| formula | space group | functional | bulk modulus K [GPa] | lab value |
|---|---|---|---|---|
| intermetallic Ca3Al4Zn2 | P-62m | GGA-PBEsol | 54 | - |
| magnesium aluminum oxide (Mg4Al11O20) | R-3m | r²SCAN | 199 | - |
| intermetallic HfNbMo | Imma | GGA-PBEsol | 182 | - |
| samarium gallium antimonide (SmGaSb2) | C222_1 | r2SCAN+rVV10 | 69 | - |
| Zr2FeCo3 | P63/mmc | r²SCAN | 152 | - |
| Ba6Bi2AsN | P2_1/c | r2SCAN+rVV10 | 32 | - |
| intermetallic RhPt2Mg3 | P4/mmm | HSE | 130 | - |
| chromium oxide (Cr2O3) | R-3c | r2SCAN+U | 233 | bulk modulus 231 GPa (powder, X-ray diffraction under hydrostatic compression) |
| intermetallic Ni4RhPd4 | I4/mmm | r²SCAN | 196 | - |
| intermetallic TaV4Mn5 | P4/mmm | r²SCAN | 106 | - |
| CdGe2As2 | R-3m | r2SCAN+rVV10 | 66 | - |
| SbO(PO4) | C2/c | r²SCAN | 101 | - |
| In4Al2P3As3 | P3m1 | r²SCAN | 68 | - |
| Ti3Mn3IrRh2Sn3 | Imm2 | GGA-PBEsol | 209 | - |
| RbBi(SCN)4 | P2_12_12 | r²SCAN | 12 | - |
| intermetallic ScRuIn5 | P4/mmm | r²SCAN | 83 | - |